Mg2STe (R3m) (+1.5% equibiaxial strain in (0001)) was studied in GGA-PBEsol, where its volume equals 28.0 Å³/atom.
When Lu6FeSb2 (P-62m) is measured, the volume is 24.87 Å³/atom (diffraction). Within r2SCAN meta-GGA, Lu6FeSb2 (P-62m) is found to have a volume of 25.1 Å³/atom.
In experiments on AuS3O9F3 (P21/c), the volume is 15.06 Å³/atom (diffraction). AuS3O9F3 (P21/c) was studied in r²SCAN+rVV10, where its volume equals 14.2 Å³/atom.
Within DFT-LDA, AlRu2B2 (P4/mbm) is found to have a volume of 10.0 Å³/atom.
YNiCoO4 (P21/m) was studied in r²SCAN+U, where its volume equals 12.2 Å³/atom.
Within MACE-MPA-0 (machine-learned potential), MgHf4Co5 (P4/mmm) is found to have a volume of 15.5 Å³/atom.
Within r2SCAN meta-GGA, Sc4Rh2Ir (R-3m) is found to have a volume of 18.6 Å³/atom.
GaP3N6 (P1) was studied in r2SCAN meta-GGA, where its volume equals 11.2 Å³/atom.
Within r²SCAN+U, KBe3VF9 (P-6c2) is found to have a volume of 13.2 Å³/atom.
PuOCl4 (I4/m) was studied in r²SCAN+rVV10, where its volume equals 25.5 Å³/atom.
In experiments on CaAlSiO4F (C2/c), the volume is 10.75 Å³/atom (diffraction). Within r²SCAN+D3(BJ)-ATM, titanite-type CaAlSiO4F is found to have a volume of 10.7 Å³/atom.
Within r2SCAN meta-GGA, Rb3BaMg2H9 (P-3m1) is found to have a volume of 17.3 Å³/atom.